Calculated properties

| formula | symmetry | case | lab value | functional | average Grüneisen parameter at room temperature | CP(T = 300 K) [J/(mol K)] | entropy at 298.15 K [J/(mol K)] |
|---|---|---|---|---|---|---|---|
| diamond cubic silicon (Si) | - | at 8 GPa | Si (Fd-3m) at ambient pressure: Grüneisen parameter = 0.46 (thermal Grüneisen parameter), heat capacity = 20 J/(mol K) (300 K), standard entropy = 18.8 J/(mol K) (298.15 K, evaluated compilation) | GGA-PBEsol | -0.042 | 19.32 | 19.36 |
| YScCu2 | Fm-3m | - | - | GGA-PBEsol | 1.581 | 100.32 | 163.80 |